rhombohedral Sb: calculated and measured properties

C66
- lab: 34.2 GPa (single crystal, ultrasonic pulse echo)
- calculated, DFT (PBE): 33.2 GPa
- calculated, r2SCANh: 36.1 GPa
- calculated, PBE0: 36.5 GPa
- calculated, rev-vdW-DF2: 35.8 GPa
- calculated, r2SCAN meta-GGA: 35.6 GPa
- calculated, DFT (PBEsol): 39.9 GPa
- calculated, vdW-DF-cx: 38.8 GPa
- calculated, PBE+D3: 41.1 GPa
- calculated, HSEsol: 42.6 GPa
- calculated, r2SCAN+D3: 39.7 GPa
- calculated, optB86b-vdW: 36.7 GPa
- calculated, r2SCAN+rVV10: 39.1 GPa
- calculated, MS2: 40.9 GPa
- calculated, DFT-LDA: 41.9 GPa

Young's modulus
- lab: 77.47 GPa
- calculated, vdW-DF-cx: 73.2 GPa
- calculated, r2SCAN0: 59.7 GPa
- calculated, r2SCAN+rVV10: 66 GPa
- calculated, rVV10: 55.8 GPa
- calculated, DFT (PBE): 57.7 GPa
- calculated, BEEF-vdW: 39 GPa
- calculated, optB86b-vdW: 67 GPa
- calculated, revPBE+D3: 87.2 GPa
- calculated, MS2: 81.4 GPa
- calculated, DFT-LDA: 71.95 GPa
- calculated, DFT (PBEsol): 72.07 GPa
- calculated, r2SCAN meta-GGA: 59 GPa
- calculated, PBE0: 64.8 GPa
- calculated, vdW-DF3-opt2: 66.4 GPa

Volume
- lab: 29.96 Å³/atom (4 K, diffraction)
- lab: 30.14 Å³/atom (diffraction)
- lab: 29.99 Å³/atom (78 K, diffraction)
- lab: 30.21 Å³/atom (299 K, diffraction)
- calculated, r2SCAN meta-GGA: 31.49 Å³/atom
- calculated, PBE0: 31.38 Å³/atom
- calculated, r2SCAN-L: 32.3 Å³/atom
- calculated, revPBE+D3: 28.78 Å³/atom
- calculated, MACE-MPA-0 (machine-learned potential): 32.37 Å³/atom
- calculated, vdW-DF: 36 Å³/atom
- calculated, DFT (PBEsol): 29.81 Å³/atom
- calculated, PBE+rVV10L: 31.03 Å³/atom
- calculated, revPBE: 32.67 Å³/atom
- calculated, DFT (PBE): 31.81 Å³/atom
- calculated, PET-OMAD-S (machine-learned potential): 29.77 Å³/atom
- calculated, MS2: 29.32 Å³/atom
- calculated, DFT-LDA: 29.68 Å³/atom
- calculated, HSE06 hybrid DFT: 31.15 Å³/atom

Heat capacity at 300 K
- lab: 25.2 J/(mol K) (heat capacity, 273 K)
- lab: 25.23 J/(mol K) (heat capacity, trigonal)
- lab: 25 J/(mol K) (heat capacity, 273 to 373 K)
- calculated, r2SCAN+rVV10: 24.7 J/(K mol Sb)
- calculated, PET-OMAD-S (machine-learned potential): 24.62 J/(K mol Sb)
- calculated, r2SCAN+rVV10, quasi-harmonic to first order, at constant pressure, with the electrons' part, if any: 24.7 J/(K mol Sb)
- calculated, DFT (PBEsol): 24.79 J/(K mol Sb)

Longitudinal speed of sound
- lab: 3140 m/s, or 3.14 km/s (α-As type)
- lab: 3.4 km/s
- lab: 3420 m/s, or 3.42 km/s
- calculated, vdW-DF3-opt2: 3.41 km/s
- calculated, vdW-DF-cx: 3.53 km/s
- calculated, r2SCAN meta-GGA: 3.23 km/s
- calculated, rVV10: 3.26 km/s
- calculated, optB86b-vdW: 3.42 km/s
- calculated, SCAN: 3.69 km/s
- calculated, DFT (PBEsol): 3.513 km/s
- calculated, DFT-LDA: 3.65 km/s
- calculated, BEEF-vdW: 2.77 km/s
- calculated, PBE+D3: 3.61 km/s
- calculated, OFR2: 3.64 km/s
- calculated, rev-vdW-DF2: 3.37 km/s
- calculated, PET-OMat-S (machine-learned potential): 3.205 km/s
- calculated, DFT (PBE): 3.22 km/s

Grüneisen parameter at 300 K
- lab: 0.92 (expansion)
- lab: 0.86 (at normal volume (V/V0 = 1))
- calculated, DFT (PBEsol): 0.984
- calculated, r2SCAN+rVV10: 0.94
- calculated, PET-OMAD-S (machine-learned potential): 0.885
- calculated, r2SCAN+rVV10, quasi-harmonic to first order: 0.93